DFT results

half-Heusler YNiSb(110) surface, YNiSb termination above YNiSb, from the bulk band edges by DFT-r2SCAN → surface EA 3.3 eV
Nb₂SiTe₄ (#14) by r2SCAN+rVV10 → hull distance 0.0 meV per atom, atomisation energy per atom 4.62 eV atom⁻¹, ρ_calc 6.65 g cm⁻³, formation energy with SOC -0.560 eV atom⁻¹
AgAl₅Se₈ (#111), evaluated at temperature T = 300 K by r2SCAN+rVV10 → ω at 50% κph accumulation (100 nm grains) 64 cm⁻¹, ω at 90% κph accumulation (100 nm grains) 161 cm⁻¹
ZnN6 (C2), F substituting for N (site 4 of 8), 8.33% F by r2SCAN+rVV10 (remark: doubtful: it relaxed to a cell whose proportions differ from the given one's by over 8%) → net spin magnetisation per cell 2 μ_B, maximum local spin moment 0.616 μ_B
zircon-type HfSiO₄, interstitial N diffusion, charge state +3 by DFT-r2SCAN (remark: this method missed its lab check) → migration barrier in all three dimensions 2.48 eV
Nb₂PtTe₆ (#12) by r2SCAN+rVV10 → E_form -0.5 eV atom⁻¹
YZr₂N₃ (#71) by DFT-r2SCAN → E_form -1.9 eV atom⁻¹
WO₃ (#60), Li at an interstitial site by DD-RSH-CAM → (+1/0) donor level above the valence band 3.75 eV, (+1/0) donor level below the conduction band 0.00 eV
CdTiO3 (R3c), on the lattice of MgTiO3 by GW (G0W0 from HSE06) → computed minimum direct band gap 4.516 eV [lab value: unstrained CdTiO3 (Pnma): band gap = 2.8 eV (powder, diffuse reflectance)]
Mg3NiO4 (Pm-3m) by GW (G0W0 from r2SCAN) → computed band gap 4.5 eV
P63mc BeO(11-20) on C2/c Nb2O5(001) by r2SCAN+rVV10 → W_sep 1.31 J m⁻², shortest interfacial contact distance 1.58 Å, dipole potential step across the interface -0.593 eV
InAs/Hg₀.₃₁₂₅Mg₀.₆₈₇₅S₀.₅Te₀.₅ heterojunction on a (110) GaSb substrate by HSE06 with spin–orbit coupling (remark: this method failed a lab check: barrier for electrons) → barrier height for electrons going from the first layer to the second layer 0.808 eV
ScZrZn₆ (#38) by DFT-r2SCAN → E_form -0.3 eV atom⁻¹
Y₄CNSe₂ (#10) by DFT-r2SCAN (remark: metallic, and in good metals electrons carry most of the heat) → K/G 1.48, longitudinal sound velocity 6.02 km/s, transverse sound velocity 3.59 km/s, average sound velocity 3.98 km/s, ΘD 440 K, κ_min 1.0 W/m·K
LiAlS₃O₆Cl₄ (#62) by r2SCAN+rVV10 → C44 5.3 GPa, C55 8.3 GPa, C66 1.5 GPa
In₂Ga₆Se₇S (#156), neutral missing Se atom (site 3 of 7), relative to the pure elements, supercell of 48 atoms by r2SCAN+D3(BJ) → formation energy 3.3 eV